DFT results

Within r²SCAN, tetragonal LuAgOSe (No. 129) is found to have a calculated direct gap Eg,dir of 1.362 eV.

Within HSE06, tetragonal Ga2SnTe (No. 122) (uniaxial [100] strain of +3%, laterally clamped) is found to have a calculated direct gap Eg,dir of 0.354 eV.

Within HSE06, monoclinic MgMoSe4 (No. 15) (biaxially strained by +1.5% in the (010) plane) is found to have a calculated direct gap Eg,dir of 0.593 eV.

Within PBEsol, GaBP2 (P3m1) (+2% uniaxial strain along [1-100]) (remark: doubtful: the gap is so narrow that the bands may be crossed or inverted) is found to have a calculated direct gap Eg,dir of 0.780 eV.

Rb2CaMgF6 (Fm-3m) (at 3 GPa) was studied in HSE06, where its calculated direct gap Eg,dir equals 9.409 eV.

Within HISS, tetragonal CeSnO4 (No. 123) (biaxially strained by -4.5% in the (001) plane) is found to have a calculated direct gap Eg,dir of 3.035 eV, an elastic strain energy of 86.72 meV/atom and an average in-plane normal stress (+ tensile, − compressive) of -27.86 GPa.

Within HSE06, rhombohedral ordered Ga0.8Al0.2N (No. 160) is found to have a calculated direct gap Eg,dir of 3.372 eV. Experiment gives Ga0.8Al0.2N (alloy, wurtzite, P63mc) a band gap of 3.88 eV (film, 295 K, optical transmission).

Within r²SCAN, monoclinic BiSbTe3 (No. 11) is found to have a calculated direct gap Eg,dir of 0.855 eV.

triclinic Cu2HgSiS2TeSe (No. 1) (biaxially strained by -4.5% in the (001) plane) was studied in HSE06, where its calculated direct gap Eg,dir equals 1.548 eV, its hole effective mass mh* harmonically averaged over directions equals 0.593 m_0, its elastic strain energy equals 22.54 meV/atom and its average in-plane normal stress (+ tensile, − compressive) equals -3.713 GPa.

Within HSE06, monoclinic silver metaborate (AgBO2) (No. 12) is found to have a calculated direct gap Eg,dir of 3.236 eV.

Within TASK, orthorhombic ordered Mg0.25Zn0.75O (No. 65) is found to have a calculated direct gap Eg,dir of 2.892 eV. As measured, Mg0.25Zn0.75O (alloy, P63mc) has a band gap of 3.83 eV (film, optical absorption).

Within HSE06, Sc2GeS4 (Fd-3m) (on the lattice of Sc2GeSe4) is found to have a calculated direct gap Eg,dir of 2.163 eV.

tetragonal KNaLiVTe4 (No. 82) was studied in r2SCAN+D3(BJ), where its calculated direct gap Eg,dir equals 0.598 eV.

rhombohedral K3ScCl6 (No. 148) (uniaxial [0001] strain of +1.6%) was studied in r²SCAN, where its calculated direct gap Eg,dir equals 4.708 eV.

Zn2STe (P3m1) was studied in N12, where its calculated direct gap Eg,dir equals 0.515 eV.

Within HISS, monoclinic Ga3Al2N4P (No. 8) (under biaxial strain of +2% in the (010) plane, other dimensions fixed) is found to have a calculated direct gap Eg,dir of 1.726 eV, an elastic strain energy of 13.14 meV/atom and an average in-plane normal stress (+ tensile, − compressive) of 8.295 GPa.

orthorhombic BNH5Br (No. 36) was studied in HSE06+D3, where its calculated direct gap Eg,dir equals 6.684 eV and its median of the optical transition energies equals 11.05 eV.

SiO2 (Ama2) was studied in r²SCAN, where its calculated direct gap Eg,dir equals 6.384 eV. Experimentally, SiO2 (P42/mnm) has an optical gap of 8.75 eV (single crystal, 290 K, optical absorption threshold).

orthorhombic K2PtS2 (No. 36) (under 4 GPa pressure) was studied in DD-r2SCANH, where its calculated direct gap Eg,dir equals 3.489 eV.

Within GW (G₀W₀@r2SCAN), tetragonal Ga2AlN3 (No. 119) (under 2.5 GPa pressure) is found to have a calculated direct gap Eg,dir of 4.146 eV. Experiment gives Ga2AlN3 (alloy, P63mc) a band gap of 4.09 eV (film, photoluminescence peak).

Within HSE06+D3(BJ), AuAsCO (P21/m) is found to have a calculated direct gap Eg,dir of 1.968 eV, a hole effective mass mh* harmonically averaged over directions of 0.402 m_0, a modulus of rigidity (Hill average) of 5.66 GPa, an E_Hill of 14.89 GPa and a Poisson's ratio (Voigt–Reuss–Hill average) of 0.315.

Within evGW0@r2SCAN, FeO4 (I-42m) is found to have a calculated direct gap Eg,dir of 4.300 eV.

Within HSEsol, a free-standing 2D crystal of trigonal LaTlI (No. 164) (2 layers thick) is found to have a calculated direct gap Eg,dir of 1.289 eV.

Cu2HgSnTe4 (I-42m) (+3% biaxial strain in the (100) plane) was studied in PBE0 (remark: doubtful: the run may have ended in a false, metastable or unconverged electronic or spin state), where its calculated direct gap Eg,dir equals 0.197 eV.